With OFR2, we obtain for Tl4Nb2S11 (thallium niobium sulfide) in #2 an atomic volume of 25 Å³/atom. In experiments on it, the volume is 25.44 Å³/atom (diffraction).
Calculations on Cs2Li2NpS4 (cesium lithium neptunium sulfide) in #12 with r²SCAN+rVV10 yield an atomic volume of 26 Å³/atom.
Calculations on the Al-Cu compound AlCu3 in #166 with DFT (PBEsol) yield an atomic volume of 12 Å³/atom.
With DFT (r2SCAN), we obtain for cubic hafnium monoboride an atomic volume of 14 Å³/atom.